Computed values

V2Ti2S5Se3 (space group Pm) by PBEsol+DMFT => Sommerfeld coefficient γ 29.94 mJ/(mol K²)
NiMgN (space group No. 123) by PBEsol+DMFT => Sommerfeld coefficient γ 8.829 mJ/(mol K²)
Ru2MgB2 (space group No. 127) by PBEsol+DMFT => Sommerfeld coefficient γ 6.910 mJ/(mol K²)
NiPtCo2 (space group No. 139), biaxially strained by -3% in the (100) plane, cell otherwise fixed by PBEsol+DMFT => Sommerfeld coefficient γ 44.96 mJ/(mol K²)
Ni3PtCa2P4 (space group No. 115) by PBEsol+DMFT => Sommerfeld coefficient γ 14.27 mJ/(mol K²)
C14 HfFe2 (space group P63/mmc), (10-10) surface, 8.4 Å film by PBEsol+DMFT => Sommerfeld coefficient γ 56.28 mJ/(mol K²)
TaNb2SiGe5 (space group No. 5), biaxial ε_∥ = +2.4%, (001) plane by PBEsol+DMFT => Sommerfeld coefficient γ 11.448 mJ/(mol K²)
AgRu4Ir (space group No. 156), with the lattice vectors of IrCo4Ag by PBEsol+DMFT => Sommerfeld coefficient γ 11.856 mJ/(mol K²)
tetragonal RuSrO3 (space group No. 140) by PBEsol+DMFT => Sommerfeld coefficient γ 38.680 mJ/(mol K²) [experimental value: RuSrO3 (Pnma): Sommerfeld coefficient 30 mJ/(mol K²) (from 1 to 7 K, by relaxation calorimetry, on a polycrystal)]
AlIrNbLi (space group No. 129) by PBEsol+DMFT => Sommerfeld coefficient γ 3.328 mJ/(mol K²)
cubic perovskite NbBaO3 (space group No. 221), at 3 GPa by PBEsol+DMFT => Sommerfeld coefficient γ 4.275 mJ/(mol K²)
AlTi2C (space group No. 160) by PBEsol+DMFT => Sommerfeld coefficient γ 3.276 mJ/(mol K²) [experimental value: AlTi2C (MAX phase, P63/mmc): Sommerfeld coefficient 4.6 mJ/(mol K²) (low-temperature heat capacity)]